Calculated properties

Crystal; Space group; System; measured; Method; Remark; Static dielectric constant
monoclinic Cs3KAu2P2; Pm, #6; -; -; PBEsol; doubtful; 15.3
MgSiO3 post-perovskite; Cmcm, #63; +2% uniaxial strain along [010]; unstrained MgSiO3 (enstatite, Pbca): static permittivity = 8 (typical rounded value, at MHz to GHz); r2SCAN; -; 15.0
triclinic In2AlGaSe4; P1, #1; +1.6% biaxial strain in the (001) plane; -; r2SCAN; doubtful: this method may have relaxed the cell to another structure than the given one; 23.3
monoclinic K3Sc3Se2STe3; Cm, #8; +1.6% uniaxial strain along [100]; -; r2SCAN; -; 14.6
Y3AlO6; Cmc21; -; -; r2SCAN; -; 13.2
bixbyite Ga2O3; -; -; Ga2O3 (C2/m): static permittivity = 10 (approximate); PBEsol; -; 13.0
cubic FeF3; Fd-3m, #227; -; -; r2SCAN+U and HSE06; -; 6.0
rhombohedral Rb2AuCl; R-3m, #166; -; -; PBEsol; -; 6.0
CoMn2O4; I41/amd; -; -; r2SCAN+U, with HSE06's ε∞; -; 11.0
trigonal LiAlS2; P-3m1, #164; -; -; PBEsol; -; 14.2
orthorhombic ZnGeO3; Amm2, #38; +2.4% uniaxial strain along [010], other dimensions held; -; r2SCAN+D3(BJ)-ATM; -; 6.7
tetragonal Al2SnTe; I-42d, #122; -; -; PBEsol; doubtful; 15.8
monoclinic AlB12C2; Cm, #8; -; -; r2SCAN and HSE06; -; 15.2
CaHe2SnF6; Fm-3m; -; -; PBEsol; -; 5.0
monoclinic Ca2InRuO6; C2/m, #12; -; -; r2SCAN and HSE06; -; 26.2
tetragonal ScAgF4; P4/mmm, #123; -; -; PBEsol; -; 14.9
tetragonal scheelite BiVO4; I41/a, #88; -; BiVO4 (C2/c): static permittivity = 68 (polycrystal, microwave measurement at 5 GHz); r2SCAN; -; 74.7
monoclinic LiGaTiGeO6; Cm, #8; -; -; r2SCAN; -; 20.7
AlGa3O4F4; P3m1; -; -; r2SCAN+D3(BJ); -; 9.5
monoclinic FeAs4; C2/m, #12; -; -; r2SCAN; -; 25.5
orthorhombic Ga3AlP2As2; Fmm2, #42; -; -; PBEsol; doubtful; 13.2
tetragonal HfSiO4; I41/a, #88; on the lattice of TiSiO4; unstrained HfSiO4 (amorphous): static permittivity = 15; r2SCAN; -; 13.0
hexagonal La3CuSnSe7; P63, #173; -; -; r2SCAN and r2SCAN+rVV10; -; 16.8
rock-salt LiCl; Fm-3m, #225; -; static permittivity = 12 (NaCl type, infrared reflectivity oscillator fit); B3LYP; -; 22.3
orthorhombic Cd2ZnTe2Se; Cmc21, #36; -; -; r2SCAN and r2SCAN+rVV10; -; 10.2
cubic FrCsAgInCl6; F-43m, #216; -; -; r2SCAN+D3(BJ); -; 8.0
monoclinic La2NiPtO6; C2/m, #12; -; -; r2SCAN+U and HSE06; -; 19.6
monoclinic AsOF; P21, #4; -; -; r2SCAN and r2SCAN+rVV10; -; 5.2
monoclinic RbGdW2O8; C2/c, #15; -; -; r2SCAN and HSE06; -; 12.5
orthorhombic ordered Mg0.5Zn0.5Te; Pmn21, #31; -; -; r2SCAN and r2SCAN+rVV10; -; 8.7
triclinic BaLaNiNbO6; P1, #1; -; -; r2SCAN+U and HSE06; -; 31.5
monoclinic SrCa3SiGeO8; C2, #5; -; -; PBEsol; -; 9.3